crystal, symmetry, system, method, remark, static dielectric constant ε0, expt.
magnesium bromide, P-3m1, -, r2SCAN and r2SCAN+rVV10, -, 6, -
α-rubidium telluride, Pnma, -, DFT-PBEsol, -, 9, -
half-Heusler LuNiSb, F-43m, -, DFT-r2SCAN, -, 20, -
orthorhombic Naples yellow, Ima2, -, DFT-r2SCAN, -, 24, -
Y(SeO3)F, P21/c, -, DFT-r2SCAN, -, 10, -
CrPSe4, C2/m, -, r2SCAN+rVV10 and PBEsol+U, -, 13, -
ilmenite-type ZnTiO3, R-3, +2.25% uniaxial strain along [0001], DFT-r2SCAN, -, 25, unstrained ZnTiO3 (R-3): static permittivity = 20 (at 1 MHz)
cesium orthoarsenate, Pnma, -, DFT-r2SCAN, -, 8, -
BaGa2SiS6, P1, -, r2SCANh, -, 12, -
zinc orthoarsenate, P2_1/c, -, DFT-r2SCAN, -, 10, -
BaSrMgSb2, Cmc2_1, -, r2SCAN and r2SCAN+rVV10, -, 15, -
NaTbGeO4, Pnma, -, DFT-r2SCAN, -, 8, -
CuScS2, P3m1, -, DFT-r2SCAN, -, 18, -
indium vanadate, I4_1/a, using the ScVO4 cell parameters, DFT-r2SCAN, -, 19, -
beta-HfB2O5, -, -, DFT-r2SCAN, -, 11, -
ordered Cd0.75Mg0.25Se0.25Te0.75, Pmm2, -, DFT-PBEsol, doubtful, 11, -
CsHoZnSe3, Cmcm, -, r2SCAN and r2SCAN+rVV10, -, 10, -
MoSbOF9, P21/c, -, r2SCAN and r2SCAN+rVV10, -, 5, -
zinc sulphide, P3m1, -, DFT-r2SCAN, -, 9, "ZnS (F-43m): static permittivity = 8.9 (300 K, oscillator fit to infrared reflectivity)"
orthorhombic inverse perovskite Sr3SiO, -, -, DFT-r2SCAN, -, 27, -
Rb2LiAsO4, Cmc21, -, DFT-r2SCAN, -, 7, -